Calculated properties

r2SCAN predicts that Pt<sub>5</sub>Rh<sub>4</sub>Ru (P4/mmm) has a bulk modulus B<sub>0</sub> of 261 GPa.
PET-MAD-S 1.6 (machine-learned potential) predicts that IrTaZr<sub>2</sub> (P4<sub>2</sub>/mmc) has a bulk modulus B<sub>0</sub> of 141 GPa.
r2SCAN+D4 predicts that AsCdPSi (Cc) has a bulk modulus B<sub>0</sub> of 78 GPa.
r2SCAN predicts that AuFePt<sub>6</sub> (P4/mmm) has a bulk modulus B<sub>0</sub> of 240 GPa.
rVV10 gives HfNbSeSTe2 (P3m1) (1 + 1 superlattice) a bulk modulus B<sub>0</sub> of 34 GPa.
r2SCAN gives NTb (Fm-3m) a bulk modulus B<sub>0</sub> of 171 GPa. As measured, NTb (Fm-3m) has a bulk modulus of 176 GPa (high-pressure X-ray powder diffraction to 43 GPa).
r2SCAN predicts that Lu2Mg3O6 (R3m) has a bulk modulus B<sub>0</sub> of 127 GPa.
PBEsol gives CNbRuZr (P-6m2) a bulk modulus B<sub>0</sub> of 222 GPa.
PBEsol gives C<sub>2</sub>NbVW<sub>2</sub> (Pm) a bulk modulus B<sub>0</sub> of 281 GPa.
r2SCAN+rVV10 predicts that Ag<sub>8</sub>Hg<sub>3</sub>Se<sub>16</sub>Sn<sub>4</sub>Ta (P1) has a bulk modulus B<sub>0</sub> of 32 GPa.
r2SCAN+U gives CoNaO<sub>6</sub>SmW (P2<sub>1</sub>) a bulk modulus B<sub>0</sub> of 143 GPa.
r2SCAN, Reuss's bound, as under hydrostatic pressure gives Ba2YCu4O8 (Cmmm) a bulk modulus B<sub>0</sub> of 112 GPa. In the lab, Ba2YCu4O8 (Cmmm) shows a bulk modulus of 108.4 GPa (powder, synchrotron X-ray diffraction in helium at room temperature).
r2SCAN predicts that S<sub>5</sub>SnSr<sub>2</sub>Zn (Cmc2<sub>1</sub>) has a bulk modulus B<sub>0</sub> of 47 GPa.
SCAN, Reuss's bound, as under hydrostatic pressure gives MnO<sub>3</sub>Si clinopyroxene a bulk modulus B<sub>0</sub> of 81 GPa. In experiments on it, the bulk modulus is 102 GPa (clinopyroxene P21/c).
r2SCAN gives Pt<sub>2</sub>S<sub>3</sub>Tl (P-3m1) a bulk modulus B<sub>0</sub> of 35 GPa.
r2SCAN predicts that BiNY<sub>2</sub> (P4/nmm) has a bulk modulus B<sub>0</sub> of 76 GPa.